Computed values

[vdW-DF] TiPt6Sn in P4/mmm: D(E) averaged from about 0.2 eV below to about 0.2 eV above E_F = 0.359 states/eV per atom
[r2SCAN+D3(BJ)] SrZnAsI in R-3m, on the lattice of CaZnAsI: lowest ω_opt(Γ) (< 0 if imaginary) = 30.69 1/cm
[r2SCAN] Zr5Sn2C3 in R-3m: bulk modulus = 149 GPa
[r2SCAN+rVV10] C9H6FNO3S in P-1: modulus of rigidity = 5.8 GPa, Young's modulus E = 15.2 GPa, transverse contraction ratio = 0.32, crystal density = 1.75 g cm⁻³, inverse volume compressibility = 12.7 GPa, A^U = 4.9
[HSE06 with spin–orbit coupling] Cd0.4375Mg0.5625S0.8125Te0.1875/HgCdS (Hg content 31.25%) interface grown on InP(001): conduction band lineup (Hg0.3125Cd0.6875S measured from Cd0.4375Mg0.5625S0.8125Te0.1875) = -1.000 eV, valence band lineup (Cd0.4375Mg0.5625S0.8125Te0.1875 measured from Hg0.3125Cd0.6875S) = 0.008 eV, calculated E_g(Cd0.4375Mg0.5625S0.8125Te0.1875) = 2.466 eV, calculated E_g(Hg0.3125Cd0.6875S) = 1.474 eV
[Stillinger-Weber (force field)] Cd4S3Te in P-4m2: mean atomic volume = 26.9 Å³ per atom
[HSE06] A15 Cr3Si: mean atomic volume = 11.0 Å³ per atom; vs lab value: volume 11.81 Å³/atom (diffraction)
[B1WC] LiOH in P4/nmm, neutral H vacancy, 24-atom cell (remark: doubtful): calculated largest gap near E_F = 2.974 eV
[r2SCAN] Ba3Hf2O7 in I4/mmm: avg. Bader vol. (Ba) = 23.4 Å^3, avg. Bader vol. (Hf) = 9.8 Å^3, avg. Bader vol. (O) = 14.3 Å^3
[r2SCAN+rVV10] film of Ba2SnO4(001) [I4/mmm] on TiO2(100) [P4_2/mnm]: work of separation (WoS) = 0.390 J/m^2, shortest distance across the interface = 3.01 angstrom, interface dipole potential = -1.41 eV
[r2SCAN+U] Zn2MnSbO6 in P2_1/m (remark: Some of its fitted couplings may be false, so none of these values can be relied on): average spin moment m_s per Mn site including the moments it induces = 4 μ_B
[r2SCAN] LaNi4P2 in P4_2/mnm: avg. Bader vol. (La) = 18.1 Å^3, avg. Bader vol. (Ni) = 11.6 Å^3, avg. Bader vol. (P) = 15.6 Å^3
[HSE06] InAlP (In content 10.8%) in F-43m, random substitutional alloy: calculated VBM–CBM gap = 2.28 eV
[r2SCAN+rVV10] CaPtGa3 in I4mm: crystal density = 7.75 g cm⁻³, energy relative to competing phases = 29 meV/atom, atomisation energy per atom = 4.20 eV atom⁻¹, D(E_F) = 0.36 per eV per atom
[r2SCAN] Mg4RhCu in P4/mmm: unscreened Drude ħω_p = 6.09 eV, minimum principal-axis bare plasma energy ħω_p,min = 5.56 eV, lowest volume plasmon energy E_p = 12.42 eV, plasmonic figure of merit −ε′/ε″ at 633 nm = 0.52, solar absorptivity of the opaque material = 31 %, T_lum (film thickness 10 nm) = 24 %
[PBEsol] CaCd2P2 in P-3m1, +2% biaxial strain in the (0001) plane, other dimensions held (remark: without LO-TO splitting): highest-frequency Γ mode without LO–TO splitting = 244 1/cm